Calculated properties

r²SCAN+rVV10 predicts that Ba4SnP4 (space group P4_2/nmc) has an average on-site force constant of Ba of 60 N/m, an average on-site force constant of Sn of 185 N/m and an average on-site force constant of P of 80 N/m.
Boltzmann equation in r²SCAN gives Ba2AuP (space group Fm-3m) (temperature: 300) a direction-averaged lattice contribution to the thermal conductivity at 300 K from Boltzmann transport theory at the r2SCAN level of 1.17 W/m·K, a lattice contribution to the thermal conductivity along the least conducting axis at 300 K, calculated by solving the BTE with the r²SCAN functional of 1.17 W/m·K, a max-to-min anisotropy ratio of the phonon thermal conductivity at 300 K from r²SCAN BTE calculations of 1.00, a mean ratio of phonon line width to phonon frequency at 300 K (DFT-BTE, r2SCAN) of 4.25 % and a ratio of coherence conductivity κc to total lattice thermal conductivity κL at 300 K (BTE with the r2SCAN functional) of 9.11 %.
r²SCAN+rVV10 gives C30H25BBr3N6Tl (space group R3) an average Bader charge of Tl of 0.72 e, an average Bader charge of B of 2.19 e, an average Bader charge of C of 0.07 e, an average Bader charge of N of -0.91 e, an average Bader charge of H of 0.03 e and an average Bader charge of Br of -0.07 e.
r²SCAN+D4 predicts that Ga4V2O11 (space group R32) has a magnetization M of 0.00 μB/atom.
r2SCAN gives ziesite (Cu2V2O7) an average on-site force constant of Cu of 199 N/m, an average on-site force constant of V of 740 N/m and an average on-site force constant of O of 249 N/m.
r2SCAN predicts that RhAsO4 (space group Cmmm) has an optical dielectric constant (real part, 633 nm) of 8.1 and an optical dielectric constant (imaginary part, 633 nm) of 0.70.
r²SCAN+U predicts that Cs3MnF5 (space group I4/mcm) has an energy above hull (E_hull) of 63 meV/atom and a mass density of 4.44 g cm⁻³.
WC gives Pt2Pd3Si4 (space group P3m1) (lattice parameters set to Pt2Ni3Si4 values) a density of states N(E) averaged over approximately EF ± 0.2 eV of 0.387 states/eV per atom.
r2SCAN gives AlSbSe3 (space group Cmc2_1) (remark: signs depend on the cell's orientation) a NLO coefficient d32 of -30.0 pm/V, a NLO coefficient d31 of -19.4 pm/V and a NLO coefficient d33 of -4.45 pm/V.
PBEsol predicts that WSi (space group P2_13) has an average volume per atom of 14.2 Å^3/atom.
HSE06+D3 gives a free-standing 2D crystal of HfZrTiS6 (space group Cm) (1 ML) a cleaving energy of 0.25 J/m^2.
r2SCAN predicts that monoclinic Sr2CaWO6 (10-1) has a specific surface energy of 1.19 J/m^2.
r²SCAN+SOC gives CB electrons in ZnSe a thermoelectric power (TEP) at 600 K with doping of 1e+18 per cubic centimetre of -322 μV/K, a thermoelectric power (TEP) at 600 K with doping of 1e+19 per cubic centimetre of -145 μV/K and a thermoelectric power (TEP) at 600 K with doping of 1e+20 per cubic centimetre of -44 μV/K.
r2SCAN predicts that LaBiAl2O6 (space group Imm2) (remark: signs depend on the cell's orientation) has a NLO coefficient d31 of -7.16 pm/V, a NLO coefficient d33 of -2.29 pm/V and a NLO coefficient d32 of -0.44 pm/V.
r2SCAN predicts that TaVGaC (space group P6_3mc) has a shear modulus G of 123 GPa, an elastic modulus of 304 GPa, a Poisson's ratio ν of 0.24, a mass density of 9.98 g cm⁻³, an inverse volume compressibility of 196 GPa and a universal anisotropy factor AU of 0.21.
r2SCAN gives Ba2Au4ZnGe3 (space group P-4m2) a resistivity–mean free path product along the worst axis of 30.2 ×10⁻¹⁶ Ω m².
GAM predicts that VSn (space group Cmmm) has a density of states N(E) averaged over approximately EF ± 0.4 eV of 0.833 states/eV per atom.
r2SCAN predicts that ScZr2NiAg2Al3 (space group Amm2) has an electric field gradient Vzz at Sc of -1.94 ×10²¹ V/m², a ηQ(Sc) of 0.13, an abs(CQ) for Sc of 10.3 MHz, a position of the highest-frequency peak in the scandium NQR spectrum of 2.20 MHz, an electric field gradient Vzz at Zr of -4.28 ×10²¹ V/m² and a ηQ(Zr) of 0.43.
r²SCAN with HSE06 band edges predicts that a native In interstitial (In(i)) in CrVO4-type InPO4 (at the allowed chemical potentials that minimize its formation energy) (remark: further charges may be stable) has a formation energy (charge +3, Fermi level at VBM) of -5.98 eV and a formation energy (charge +2, Fermi level at VBM) of -2.92 eV.
r2SCAN gives La2PdZn4Ga3 (space group P-4m2) a spectral width of the hyperbolic regime of 0.00 eV and an avg. Im ε_inter for λ from 800 to 2500 nm of 38.
r²SCAN+rVV10 predicts that Ni(111) on HfO2(210) (polar orthorhombic hafnia structure) (remark: this method failed a lab check: a work of adhesion's change between two substrates) has an interfacial work of separation of 1.52 J/m^2, a metal–substrate work of adhesion Wa (not exceeding 2σ_metal) of 1.52 J/m^2 and a contact angle of 113 °.
r2SCAN gives BeMo2CN2 (space group R3m) a magnetization M of 0.00 μB/atom.
GW (G₀W₀@r²SCAN) predicts that AgBO2 (space group Cc) has a theoretical min. direct gap of 3.47 eV, a quasi-particle pole strength at the valence band top of 0.78, a quasiparticle weight at the conduction band minimum of 0.81, a theoretical band gap including spin-orbit coupling of 3.40 eV and a theoretical SOC-corrected minimum direct gap of 3.46 eV.
HSE06+D3(BJ) gives VOCl (space group Pmmn) a highest spin moment of any atom of 1.649 μ_B. As measured, it has an ordered moment of 1.3 μB (for V, roughly, at 2 K, by neutron diffraction, on a powder).
PBEsol gives PtAu2Ni4 (space group Cmmm) a density of states N(E) averaged over approximately EF ± 0.2 eV of 1.345 states/eV per atom, a spin polarization ratio near the Fermi energy of -63.64 % and a highest spin moment of any atom of 0.607 μ_B.
r²SCAN+U gives FeVO3 (space group P2_1/c) an average Bader volume per Fe atom of 9.6 Å^3, an average Bader volume per V atom of 7.1 Å^3 and an average Bader volume per O atom of 12.2 Å^3.
r2SCAN predicts that BaZr2O5 (space group C2/m) has a vib. free energy (50 K) of 58 meV/atom, a vib. free energy (100 K) of 56 meV/atom, a vib. free energy (200 K) of 44 meV/atom, a vib. free energy (298 K) of 24 meV/atom, a vib. free energy (600 K) of -75 meV/atom and a vib. free energy (1000 K) of -263 meV/atom.
r2SCAN predicts that Ti6CoGe2 (space group P-62m) has a largest sphere-integrated spin magnetisation of 0.48 μ_B.
r2SCAN gives W6Mn6C (space group Fd-3m) a density of electronic states at εF of 0.63 per eV per atom.
PBEsol predicts that BaSWO6 (space group P3) has a lowest Γ-point phonon frequency excluding acoustic modes (imaginary reported as negative) of 62.37 cm⁻¹.
r2SCAN predicts that CsCl-type YbZn has an imaginary part of the interband dielectric function at 0.5 eV of 76, an imaginary part of the interband dielectric function at 0.75 eV of 74, an imaginary part of the interband dielectric function at 1 eV of 31, an imaginary part of the interband dielectric function at 1.25 eV of 30, an imaginary part of the interband dielectric function at 1.5 eV of 15 and an imaginary part of the interband dielectric function at 2 eV of 8.5.
HSE06 gives Cs4SrCa3Br12 (space group Im-3m) a theoretical band gap including spin-orbit coupling of 5.53 eV.